Computed values

Q: What does r²SCAN+rVV10 with HSE06 band edges give for Fd-3m TiW(110) [bcc (110)] on Cmc21 BaZnF4(110) (remark: this method failed a lab check: a barrier's change between two metals on one substrate)?
A: The n-type SBH is 1.83 eV and the p-type SBH is 5.34 eV.

Q: What does PBEsol + SOC give for TaMoC (P4/nmm)?
A: The SC gap is 1.9 meV, the superconducting gap spread is 36 %, the London penetration length is 47 nm, the ξ is 29 nm, the Sommerfeld constant γ including the electron-phonon factor (1 + λ) is 8.6 mJ/(K² mol of formula units) and the spin-summed density of states at the Fermi energy is 0.63 per eV per atom.

Task: estimate the DFT-HSE06 result for Ca2PbCdCl8 (P2/m).
Answer: computed direct gap Eg^dir 5.20 eV, computed band-gap energy (incl. SOC) 4.34 eV and computed Eg^dir (with SOC) 4.54 eV

Task: estimate the DFT-PBEsol result for Mg2Cd3Te5 (I-4m2) (+1.6% uniaxial deformation along [100]) (remark: doubtful).
Answer: static dielectric constant ε0 10.0

Q: What does DFT-r2SCAN give for CePa3O8 (R-3m)?
A: The cerium site moment is 0.88 μ_B.

Task: estimate the DFT-r2SCAN result for Sc2TeS (R3m).
Answer: interband ε2 at 3 eV 7.1 and interband ε2 at 5 eV 6.2

Q: What does r²SCAN+rVV10 give for IrIn6Sb2 (P-62m)?
A: The unscreened free-carrier plasma energy ħω_p is 4.40 eV, the minimum principal-axis bare plasma energy ħω_p,min is 4.32 eV, the energy of the lowest-lying plasmon is 12.73 eV, the Q_LSP (−ε′/ε″) at 633 nm is 0.39, the absorptance averaged over the solar spectrum in the opaque limit is 31 % and the visible transmittance T_vis at a film thickness of 10 nm is 16 %.

Task: estimate the DFT-r2SCAN result for BaMg2Si2 (I4/mmm).
Answer: average interband contribution to Im(ε) in the 800–2500 nm range 11

Q: What does DFT-r2SCAN give for Sr2PdZnN (P2_1/m)?
A: The colour parameter L* is 67, the CIE a* is -4, the CIE 1976 b* coordinate is 0.00 and the C* is 4.

Q: What does DFT-r2SCAN give for HfTiZr2Ta4Ge4 (P4mm) (+2% uniaxial deformation along [100])?
A: The cell parameter along the c axis is 14.66 Å, the theoretical density is 10.80 g cm⁻³, the average nearest-neighbor distance is 2.744 Å, the shortest Hf nearest-neighbour distance is 2.797 Å, the longest Hf bond length in the first coordination shell is 2.798 Å and the mean ε_trans is -0.818 %.

Task: estimate the DFT-r2SCAN result for SrLa4Ag5 (P4/mmm).
Answer: incompressibility 49 GPa

Task: estimate the DFT-PBEsol result for Y2PtPd (Fm-3m).
Answer: min. optical phonon freq. at Γ (imag. as negative) 59.55 cm⁻¹, λ 0.354 and electron MFP at 300 K 8.404 nm

Q: What does DFT-r2SCAN give for shandite-type Pd3Pb2Se2?
A: The Se-site Vzz is 2.74 ×10²¹ V/m² and the asymmetry parameter of the electric field gradient at Se is 0.00.

Q: What does r²SCAN+rVV10 give for As21Ge15Te49Se15 glass (remark: a learned potential made the glass)?
A: The mass per unit volume is 5.14 g cm⁻³.

Task: estimate the DFT-r2SCAN result for Ta2Nb3C4 (C2/m).
Answer: magnetic moment 0.00 μ_B/atom

Q: What does DFT-r2SCAN give for LaIr2 (Fd-3m)?
A: The volume is 19.0 Å^3/atom.
In the lab, it shows a volume of 18.92 Å³/atom (diffraction).

Q: What does MACE-MPA-0 (machine-learned potential) give for AuCuZn (P3m1)?
A: The volume is 14.9 Å^3/atom.

Q: What does DFT-HSE06 give for RuAsTe (P2_1/c)?
A: The computed direct gap Eg^dir is 1.85 eV.

Task: estimate the DFT-r2SCAN result for YBiMoO6 (P-31c).
Answer: Y 4d PDOS per atom integrated over occupied states 1.1, occupied Y 4d band center relative to the valence band maximum -3.74 eV, Bi 6s PDOS per atom integrated over occupied states 1.8, occupied Bi 6s band center relative to the valence band maximum -8.74 eV, Bi 6p PDOS per atom integrated over occupied states 1.2 and occupied Bi 6p band center relative to the valence band maximum -4.61 eV

Task: estimate the r²SCAN+U+rVV10 result for Cs2MnBr2Cl4 (I4/mmm).
Answer: energy separation to the next valence band of the same spin 0.00 eV

Q: What does DFT-r2SCAN give for a largely disordered CaMg/a-HfO2 stack, interfacial oxygen 4.5 nm⁻² (remark: a learned potential made the glass)?
A: The vacuum work function of the separated metal slab is 3.137 eV.

Q: What does r²SCAN+rVV10 give for InSiTe (R-3m)?
A: The √⟨u²⟩ per Cartesian component for In at 0 K is 0.043 Å, the √⟨u²⟩ per Cartesian component for Si at 0 K is 0.053 Å and the √⟨u²⟩ per Cartesian component for Te at 0 K is 0.043 Å.

Task: estimate the r²SCAN+rVV10 result for Pmc2_1 AlInN2(100) [wurtzite (11-20)] on I4/m CsAgO(110).
Answer: ideal work of separation (W_sep) 0.855 J m-2, shortest nearest-neighbor distance across the interface 2.11 Å and interface dipole 2.90 eV

Q: What does r²SCAN + SOC give for TiTa3Fe8 (R3m)?
A: The anisotropy constant K is -2.53 MJ/m³, the magnetic anisotropy ΔE is -0.32 meV per magnetic atom and the spin magnetisation is 1.13 T.